trimagnesium dinitride (Mg₃N₂) (R-3c), at a temperature of 300 K
functional: r²SCAN
cubic forces at classical thermal displacements percent of harmonic: 15
four phonon percent of heat carrying phonons scattering: 3
tunnelling percent of conductivity: 2

CoNi5 (Cmmm)
functional: r²SCAN
reflectance (450 nm): 68 %
reflectance (550 nm): 67 %
reflectance (633 nm): 67 %
reflectance (650 nm): 68 %

Ta2Nb3Mo3 (Immm)
functional: r²SCAN
unscreened plasma energy of free electrons: 6.77 eV
least unscreened plasma energy over polarisations: 5.72 eV
lowest plasmon: 14.18 eV
plasmonic quality −ε1/ε2 at 633 nm: 0.17
sunlight absorbed by an opaque piece: 33 %
daylight through a 10 nm film: 18 %

Y3BC3 (P4/mmm)
functional: r²SCAN
states at the Fermi level: 0.16 per eV per atom

Al₂FeSe₃S (P1), at a temperature of 300 K
functional: r²SCAN
lattice thermal conductivity: 7.2 W/(m K)
isotopically pure lattice thermal conductivity: 7.4 W/(m K)
lattice thermal conductivity in 100 nm grains: 3.6 W/(m K)
lattice thermal diffusivity: 4.6 mm²/s
isochoric heat capacity: 1.58 MJ/(m³ K)
heat capacity weighted anharmonic linewidth percent of frequency: 0.98

LaSi₂P₆ (Cmc2₁), Va(La), 4a site at x = 0, y = 0.31, z = 0.98, growth conditions giving the lowest defect formation energy
functional: r2SCAN with HSE06 band edges
remark: further charges may be stable
formation energy with Fermi level at valence band top (charge 0): 2.10 eV
formation energy with Fermi level at valence band top (charge -1): 3.51 eV
formation energy with Fermi level at valence band top (charge -2): 4.28 eV
formation energy with Fermi level at valence band top (charge -3): 5.28 eV

Co₄MoTa (P-3m1)
functional: HSE06
remark: doubtful
formation energy: -0.01 eV per atom

GaCo₆MgC₂ (Fm-3m), under uniaxial strain of -1.5% in the [111] direction
functional: PBEsol
magnetic moment: 0.09 μB per atom

pyrite-type plumbic oxide
functional: HISS
volume: 12.2 Å³ per atom
observed: PbO2 (P42/mnm): volume 13.88 Å³/atom (diffraction)

ZnCo (P4/mmm)
functional: r²SCAN
wavelength (dip in reflectance): 420 nm
reflectance (dip in reflectance): 49 %

Ga₂V₂Zr (I4/mmm)
functional: r²SCAN
reflectance (450 nm): 54 %
reflectance (550 nm): 54 %
reflectance (633 nm): 54 %
reflectance (650 nm): 53 %

Al₄ZnAs₄Se (R3m)
functional: r²SCAN
mean longitudinal polar phonon: 41 meV

Ta6TeS3 (Amm2)
functional: vdW-DF3-opt2
density of states within about 0.4 eV of the Fermi level: 0.561 states/eV per atom

Y₈CSe₃S₄ (R-3m)
functional: r²SCAN
states at the Fermi level per eV per atom of its element (Y 4d): 0.68
states at the Fermi level per eV per atom of its element (C 2p): 0.078
states at the Fermi level per eV per atom of its element (Se 4p): 0.078
states at the Fermi level per eV per atom of its element (S 3p): 0.073

PdRh₅Ta₆ (Immm)
functional: r²SCAN
states at the Fermi level: 0.69 per eV per atom

Ge₄Se₃S (P-1), Va(S), at the defect's most favorable μ limit
functional: r2SCAN+rVV10 with HSE06 band edges
formation energy with Fermi level in mid gap: 1.81 eV

ScFe6Sn6 (P6/mmm)
functional: PBEsol
resistivity at 300 K (a): 150 μΩ cm
resistivity at 300 K (c): 140 μΩ cm

Ti4Sb2N (I4/mmm)
functional: r²SCAN
magnetic moment: 0.05 μB per atom

carbon diselenide (CSe₂) (Pa-3), at 1 GPa
functional: HSEsol
calculated smallest direct gap: 3.236 eV

Mn₃Hf₂Si₄ (P2₁/c)
functional: r²SCAN
states at the Fermi level per eV per atom of its element (Hf 5d): 0.67
states at the Fermi level per eV per atom of its element (Mn 3d): 0.63
states at the Fermi level per eV per atom of its element (Si 3p): 0.17

Zn₂PdZr₃ (P4/mmm)
functional: MACE-MPA-0 (machine-learned potential)
remark: without LO-TO splitting
highest zone-center phonon: 167 cm⁻¹

GaTiGe (Cmcm)
functional: r²SCAN
electrons per atom (filled shells, Ge 4s): 1.4
band centre from the Fermi level (filled shells, Ge 4s): -8.78 eV
electrons per atom (filled shells, Ge 4p): 2.8
band centre from the Fermi level (filled shells, Ge 4p): -3.62 eV

Sn₂SbO₆ (P4₂/mnm)
functional: r2SCAN+rVV10
formation energy: -1.72 eV per atom

cadmium monosulfide (CdS) (R3m)
functional: r2SCAN+rVV10 and r2SCAN
remark: signs depend on the cell's orientation
piezoelectric stress coefficient (e15): -0.22 C/m²
piezoelectric stress coefficient (e22): 0.06 C/m²
piezoelectric stress coefficient (e31): -0.25 C/m²
piezoelectric stress coefficient (e33): 0.48 C/m²

LaBa₂TeO₆ (I4/m)
functional: r²SCAN
interband ε2 (0.5 eV): 0.00
interband ε2 (0.75 eV): 0.00
interband ε2 (1 eV): 0.00
interband ε2 (1.25 eV): 0.00
interband ε2 (1.5 eV): 0.00
interband ε2 (2 eV): 0.00

bismuth cuprate (Bi₂CuO₄) (I4cm), at a temperature of 600 K
functional: r²SCAN
median free path (heat carriers): 19 nm
median speed (heat carriers): 2.1 km/s
median lifetime (heat carriers): 9.4 ps

InBi₃Se₆ (Cmc2₁), (100) surface plane, 11.5 Å thick film
functional: HSE12s
calculated smallest direct gap: 2.221 eV

rock-salt SnSe (Fm-3m)
functional: WC
calculated gap between filled and empty levels: 0.071 eV

Cu₁₁P₃ (Amm2)
functional: r²SCAN
electrons per atom (filled shells, Cu 3d): 9.7
band centre from the Fermi level (filled shells, Cu 3d): -3.46 eV
electrons per atom (filled shells, P 3p): 4.2
band centre from the Fermi level (filled shells, P 3p): -5.05 eV

NbLuN₂ (P6₃/mmc)
functional: PBEsol
elastic constant C44: 195.6 GPa
Poisson's ratio (Hill average): 0.213
longitudinal speed of sound in a polycrystal: 6.931 km/s
transverse speed of sound in a polycrystal: 4.184 km/s
elastic Debye temperature: 611.4 K

SrLi₂PH (Cmcm)
functional: HSE06
calculated least direct gap: 2.46 eV
calculated band gap with spin-orbit coupling: 2.12 eV

Zn₂V₃N (P4₁32)
functional: r²SCAN
rms displacement along one axis at 298 K (V): 0.056 Å
rms displacement along one axis at 298 K (Zn): 0.064 Å
rms displacement along one axis at 298 K (N): 0.062 Å